Computed values

| formula | symmetry | theory | remark | result | experiment |
|---|---|---|---|---|---|
| orthorhombic FeGaN2 | Pna2_1 | r2SCAN+rVV10 | - | largest local moment 3.39 Bohr magnetons; Js 0.00 T; energy of the lowest non-ferromagnetic order relative to the ferromagnetic state -526.9 meV per magnetic atom | - |
| cubic double perovskite Sr2CrOsO6 | - | PBE | - | largest local moment 1.98 Bohr magnetons; Js 0.00 T | Sr2CrOsO6 (R-3): ordered moment 2.03 μB (for Cr, 2 K, neutron powder diffraction), saturation moment per atom 0.022 μB (polycrystal, 4.5 K, vibrating-sample magnetometry up to 35 T) |
| monoclinic NaV2O4 | C2/m | r2SCAN | the magnetic order is undecided | largest local moment 1.14 Bohr magnetons; Js 0.43 T; magnitude of the spin polarization at the Fermi level 100 %; energy of the lowest non-ferromagnetic order relative to the ferromagnetic state 0.0 meV per magnetic atom | - |
| orthorhombic AgFeSe2 | Pna2_1 | r2SCAN | - | largest local moment 3.45 Bohr magnetons; Js 0.00 T; energy of the lowest non-ferromagnetic order relative to the ferromagnetic state -454 meV per magnetic atom | - |
| cubic Y3MgH8 | Pm-3m | r2SCAN | - | largest local moment 0.05 Bohr magnetons; Js 0.07 T; magnitude of the spin polarization at the Fermi level 14 % | - |
| tetragonal Cs2CoAuF6 | I4/mmm | r2SCAN+U | - | largest local moment 1.90 Bohr magnetons; Js 0.13 T; energy of the lowest non-ferromagnetic order relative to the ferromagnetic state 3 meV per magnetic atom | - |
| rhombohedral NaLi2MoF6 | R3 | r2SCAN+U | the magnetic order is undecided | largest local moment 1.74 Bohr magnetons; Js 0.31 T; energy of the lowest non-ferromagnetic order relative to the ferromagnetic state 0.0 meV per magnetic atom | - |
| tetragonal Cs2CrP2 | P4_2/m | r2SCAN+rVV10 | - | largest local moment 1.85 Bohr magnetons; Js 0.00 T; energy of the lowest non-ferromagnetic order relative to the ferromagnetic state -13 meV per magnetic atom | - |
| h-lithium manganese borate | - | PBEsol | - | largest local moment 3.91 Bohr magnetons; Js 0.00 T; energy of the lowest non-ferromagnetic order relative to the ferromagnetic state -52 meV per magnetic atom | - |
| tetragonal RbCeSe4 | P4/nbm | r2SCAN | - | largest local moment 0.96 Bohr magnetons; Js 0.06 T; energy of the lowest non-ferromagnetic order relative to the ferromagnetic state 0.0 meV per magnetic atom | - |
| orthorhombic Ni2Al2O5 | Pmma | r2SCAN+U | - | largest local moment 1.68 Bohr magnetons; Js 0.00 T; energy of the lowest non-ferromagnetic order relative to the ferromagnetic state -69 meV per magnetic atom | - |